Simulation summary

HSE06 run on rocksalt BaS, +2.4% biaxial (001) strain at constant perpendicular cell length finished: calculated band gap = 3.16 eV [expt.: unstrained BaS (Fm-3m): optical gap = 3.88 eV (at an unstated temperature)]
r²SCAN run on Y4Co2Zn3 in P2/m, No. 10 finished: magnetic moment = 0.15 μB/atom
perturbation theory for the dielectric response (r²SCAN) run on Ga4SnTeSe3 in Pnma, No. 62 finished: high-frequency dielectric constant ε_∞ used in the polaron model = 8.72
r²SCAN run on CaFeN2 in I-42d, No. 122 finished: maximum local moment m_max = 2.40 μ_B, saturation magnetisation μ_0M_s = 0.00 T, magnitude of the spin polarization at the Fermi level = 0.0 %, energetic preference for ferromagnetism over the lowest-lying alternative ordering = -397 meV per magnetic atom
PBEsol run on antifluorite Be2C finished: lowest Γ-point phonon frequency excluding acoustic modes (imaginary reported as negative) = 652.8 cm^-1, mean phonon thermal conductivity κ_ph at a temperature of 300 K = 111.4 W/mK, isotopically pure lattice thermal conductivity κ_pure at 300 K, averaged over x, y and z = 112.9 W/mK [expt.: thermal conductivity = 21 W/(m K) (cubic, 293 K)]
r²SCAN run on RbHS in P4/nmm, No. 129 finished: mean atomic volume = 23.7 Å3/atom
MACE-MPA-0 (machine-learned potential) run on NbSnO4 in P2/c, No. 13 finished: lowest Γ-point phonon frequency excluding acoustic modes (imaginary reported as negative) = -195.0 cm^-1
r²SCAN, of the electrons alone, at long wavelengths run on Cd4Te6O13Cl6 in P-1 finished: Δn = 0.242, refractive index n = 2.056
rVV10 run on 2H-WTe2, free-standing 2D crystal, 4-layer finished: cleavage energy = 0.48 J/m^2
r²SCAN run on Cs4Ag3Cl3 in R-3m, No. 166, wavelength: 633, thickness: 10 finished: lowest principal plasma energy = 0.01 eV, energy width ΔE of the transparent range above the lowest plasmon resonance = 1.62 eV, R at 633 nm = 56 %, plasmonic quality factor −ε_1/ε_2 at 633 nm = 0.12, lightness in CIE L*a*b* colour space = 63, red–green coordinate a* = 15
PBEsol run on ordered SrTe0.75Se0.25 in Pm-3m, No. 221 finished: polycrystalline shear wave velocity = 2.183 km/s, θ_D from the mean sound velocity = 221.1 K
HSE06 run on PbHfO3 in R3c, No. 161 finished: magnetic moment = 0.00 μB/atom
PET-OMAD-S (machine-learned potential) run on Pt2Al3 in P-3m1, No. 164 finished: compression modulus = 152 GPa
PET-OMAD-S+D3(BJ) (machine-learned potential) run on ordered GaTe0.5Se0.5 in P-3m1, No. 164, free-standing 2D crystal, number of layers: 1 finished: cleavage energy = 0.49 J/m^2
PBE run on NaInSe2 in R-3m, No. 166, +3.6% biaxial (0001) strain at constant perpendicular cell length finished: calculated smallest valence-to-conduction band gap at the same k-point = 1.060 eV
r²SCAN run on Th3Mg2Si3 in P63/mcm finished: magnetic moment = 0.00 μB/atom